Task: estimate the PET-OMAD-S (machine-learned potential) result for GaAl2Sb2As [I-4m2].
Answer: shear modulus (Hill average) 29.79 GPa, Young's modulus (Hill average) 75.57 GPa, elastic constant C11 100.1 GPa, elastic constant C12 22.21 GPa, elastic constant C13 41.02 GPa and elastic constant C33 80.33 GPa

Task: estimate the r2SCAN+D4 result for HgBr [I4/mmm].
Answer: mean electron mass 0.37 m_e

Q: What does DFT (PBE) give for c-Na3PSe4?
A: The energy of formation is -0.76 eV/atom.

Q: What does PET-MAD corrected by r2SCAN, by classical dynamics at 300 K give for VBO4 [R-3] (temperature: 800)?
A: The linear thermal expansion at 300 K in dynamics under a potential corrected by DFT is -5.0 10⁻⁶/K.

Q: What does RPBE give for beta-LiAl [Fd-3m] (at 5 GPa)?
A: The volume is 15.0 Å³/atom.

Q: What does r2SCAN+rVV10 give for BaPd3Zn5 [Cmcm]?
A: The volume is 18.6 Å³/atom.

Task: estimate the r2SCAN+rVV10 result for montroydite (HgO) [Pnma].
Answer: density 11.23 g/cm³, energy above competing phases -414 meV/atom and cohesive energy 2.24 eV/atom
In experiments on it, the density is 11.1 g/cm³ (red, orthorhombic, 298 K) and the cohesive energy is 401.32 kJ/mol (enthalpy of atomisation at 298 K).

Task: estimate the r2SCAN with independent particles and r2SCAN's gap, where absorption reaches 1 per μm result for CdSnP2 chalcopyrite.
Answer: photon energy at which absorption reaches 1 per μm 0.94 eV

Q: What does r2SCAN+rVV10 give for Cs2CuInCl6 [Fm-3m]?
A: The net moment is 0.00 μB/atom.

Q: What does r2SCAN meta-GGA give for V2Rh3Ir3 [R-3m]?
A: The net moment is 0.00 μB/atom.

Q: What does PBE+D3(BJ) give for a sheet of WSSe [R3m] (2 monolayers)?
A: The cleavage energy is 0.63 J/m2.

Task: estimate the r2SCAN+D4 result for P2SeSBr4 [P1].
Answer: density 3.13 g/cm³ and energy above competing phases 19 meV/atom

Task: estimate the HSE06 hybrid DFT result for K2BeP2 [Pnma].
Answer: calculated band gap 2.05 eV

Task: estimate the HSE06 hybrid DFT result for HoO(OH) [Pmn2_1] (remark: 4f levels left out).
Answer: calculated least direct gap 6.57 eV

Q: What does r2SCAN meta-GGA give for Mg2TaN3 [C2/m]?
A: The energy of formation is -1.32 eV/atom.

Task: estimate the r2SCAN meta-GGA result for LiCu3Ru2O6 [C2/m].
Answer: volume 11.1 Å³/atom

Task: estimate the AM05 result for a sheet of C.
Answer: lowest optical phonon at the zone centre (negative if imaginary) 877.5 cm⁻¹

Task: estimate the DFT-LDA result for γ-TiAl [P4/mmm] (remark: without LO-TO splitting).
Answer: top optical phonon 319 cm-1

Q: What does PBE+D3(BJ) give for a sheet of Ga2TeSe [P3m1] (2 layers)?
A: The calculated smallest direct gap is 0.999 eV.
In experiments on GaTe0.5Se0.5 (alloy, monoclinic, C2/m), the band gap is 1.8 eV (nanostructure, photoluminescence).

Q: What does r2SCAN+rVV10 give for KTaBr6 [F-43m]?
A: The density is 4.20 g/cm³ and the cohesive energy is 3.55 eV/atom.

Q: What does r2SCAN meta-GGA give for ZrTi2Zn2 [I4/mmm]?
A: The volume is 16.9 Å³/atom.

Q: What does r2SCAN meta-GGA give for Pt2CuZn [Fm-3m]?
A: The density is 15.73 g/cm³, the energy above competing phases is -7 meV/atom, the cohesive energy is 4.60 eV/atom and the states at Fermi level is 0.16 per eV per atom.

Task: estimate the DFT (PBEsol) result for CuAu-ordered InGaP2 (-2% isotropic strain within the (001) plane).
Answer: longitudinal speed of sound in a polycrystal 5.411 km/s, transverse speed of sound in a polycrystal 2.949 km/s and elastic Debye temperature 348.4 K

Q: What does DFT (PBEsol) give for cuprite (Cu2O) (+0.5% isotropic strain within the (001) plane)?
A: The lowest optical phonon at the zone centre (negative if imaginary) is 64.33 cm⁻¹.

Task: estimate the VASP (HSE06 on PBE+U geometries) result for the barium–oxygen complex in a film of Ga13In23N36 of thickness 700 nm and dopant density 1×10¹⁷ cm⁻³.
Answer: level above the valence edge 0.6293 eV, open-circuit voltage 0.748 V and log10 of the dark current -8.93 A/cm²

Q: What does r2SCAN meta-GGA give for Th3Si3BH2 [P-62m]?
A: The volume is 18.8 Å³/atom.

Q: What does HSE06 hybrid DFT give for CrO3 [Ama2]?
A: The calculated least direct gap is 3.49 eV.
In the lab, CrO3 (Ama2) shows an optical gap of 2.0 eV (crystalline).

Task: estimate the PET-OMAD-S (machine-learned potential) result for rock salt TiB [Fm-3m].
Answer: volume 11.3 Å³/atom
Experiment gives TiB (Pnma) a volume of 10.67 Å³/atom (diffraction).

Q: What does DFT (PBE) give for RuTiO4 (010) [Cmmm] (slab thickness = 10.0 Å)?
A: The calculated band gap is 0.00 eV.

Q: What does r2SCAN meta-GGA give for Zn2H4C(CO3)2 [Cm]?
A: The volume is 10.7 Å³/atom.

Task: estimate the DFT-LDA result for AlB2-type ScB2.
Answer: density of states within about 0.2 eV of the Fermi level 0.305 states/eV per atom and mean Fermi velocity 6.040 10⁵ m/s

Task: estimate the DFT (PBEsol) result for antifluorite Li2Se [Fm-3m] (+2% isotropic strain within the (111) plane).
Answer: lowest optical phonon at the zone centre (negative if imaginary) 263.4 cm⁻¹, mean lattice thermal conductivity at 300 K 8.081 W/(m K), lattice thermal conductivity across the c axis at 300 K 7.875 W/(m K), lattice thermal conductivity along the c axis at 300 K 8.493 W/(m K) and mean lattice thermal conductivity at 300 K with a single isotope of each element 8.614 W/(m K)